Simulation summary

We ran HSE on Tl₂CdSiTe₄ [No. 121] and found that its calculated smallest direct band-gap energy E_g,dir is 1.06 eV, its calculated band gap including spin-orbit coupling is 0.83 eV and its calculated smallest direct gap including spin–orbit coupling (SOC) is 0.83 eV.
When Na₃InPa₂Te₆ [No. 12] is calculated with HSE, the calculated smallest direct band-gap energy E_g,dir is 0.93 eV.
We ran HSE on TaNb₂O₄(PO₄)₂F [No. 14] and found that its calculated smallest direct band-gap energy E_g,dir is 4.28 eV and its calculated band gap including spin-orbit coupling is 4.26 eV.
When SrCaYBiO₆ [No. 118] is calculated with HSE, the calculated smallest direct band-gap energy E_g,dir is 3.96 eV, the calculated band gap including spin-orbit coupling is 3.87 eV and the calculated smallest direct gap including spin–orbit coupling (SOC) is 4.00 eV.
We ran r²SCAN on Li2HgSiO4 [I-42m] and found that its calculated smallest direct band-gap energy E_g,dir is 2.64 eV.
When Sr₂Eu(AsO₄)₂ [No. 166] is calculated with HSE, the calculated smallest direct band-gap energy E_g,dir is 2.16 eV.
When NaNbO₃ [No. 33] is calculated with r²SCANh, the calculated smallest direct band-gap energy E_g,dir is 3.76 eV, the crystallographic density D_x is 4.63 g/cm³ and the decomposition energy (negative if stable) is -48 meV per atom. When NaNbO3 (Pbcm) is measured, the smallest direct gap is 4.45 eV (295 K, spectroscopic ellipsometry). When NaNbO3 (orthorhombic, Pbcm) is measured, the density is 4.55 g/cm³.
We ran r²SCAN+U on BaSrCoWO6 [R3m] and found that its calculated smallest direct band-gap energy E_g,dir is 2.80 eV and its calculated band gap including spin-orbit coupling is 2.53 eV.